Q: What does r2SCAN+U give for CoO4Te [P21/c, #14]?
A: The largest atomic magnetic moment is 2.62 μ_B, the spontaneous magnetization is 0.00 T and the energy gain of the FM state over the most stable alternative spin configuration is -12 meV per magnetic atom.

Q: What does r2SCAN meta-GGA give for KTlMnO4 [P-3m1]?
A: The mean atomic volume is 17.1 Å³ per atom.

Task: estimate the r2SCAN+rVV10 result for monoclinic InO4Ta.
Answer: mean atomic volume 12.0 Å³ per atom
In the lab, it shows a volume of 11.98 Å³/atom (diffraction).

Task: estimate the DFT (PBEsol) result for Al2NbRu3 intermetallic [P4/mmm, #123].
Answer: elastic constant C33 392.2 GPa, elastic constant C44 99.38 GPa, Drude ħω_p (rms average over x, y and z) 4.888 eV, unscreened plasma energy in the basal plane 4.976 eV, Drude plasma frequency for light polarized along c 4.705 eV and ρ × λ (directional average) 13.19 10⁻¹⁶ Ω m²

Q: What does DFT-LDA give for Mg4Rh3Au [Im-3m]?
A: The formation enthalpy is -0.52 eV/atom.

Task: estimate the HSE06 hybrid DFT result for half-Heusler LuPdSb [F-43m].
Answer: calculated lowest direct bandgap 1.17 eV and calculated band gap in the presence of spin-orbit coupling 0.30 eV

Task: estimate the r2SCAN meta-GGA result for the iron rhodium hydride Fe7RhH [I-4m2, #119].
Answer: formation enthalpy -0.04 eV/atom

Q: What does r2SCAN meta-GGA give for the yttrium hafnium nitride YHfN2 [Fd-3m, #227]?
A: The formation enthalpy is -1.98 eV/atom.

Q: What does r2SCAN meta-GGA give for KCo2In9 intermetallic [P6/mmm, #191]?
A: The calculated band gap is 0.00 eV.

Q: What does r2SCAN meta-GGA give for B6C2TaV3 [P6/mmm, #191]?
A: The largest atomic magnetic moment is 1.19 μ_B, the spontaneous magnetization is 0.12 T, the magnitude of the spin polarisation of the Fermi-level density of states is 5 % and the energy gain of the FM state over the most stable alternative spin configuration is -62 meV per magnetic atom.

Q: What does DFT (PBE) give for InAl3As4 [R3m] (+0.8% biaxial strain in the (0001) plane)?
A: The hole effective mass (harmonic mean over directions) is 0.173 m₀, the total energy per atom referenced to zero strain is 1.324 meV atom⁻¹ and the ⟨σ∥⟩ (tension positive) is 1.065 GPa.

Q: What does r2SCAN meta-GGA give for the yttrium niobium silicide YNb2Si2 [I4/mmm, #139]?
A: The ρ_calc is 5.83 g/cc, the decomposition energy (negative if stable) is 40 meV atom⁻¹, the E_coh is 6.00 eV/atom and the DOS(EF) is 0.33 per eV per atom.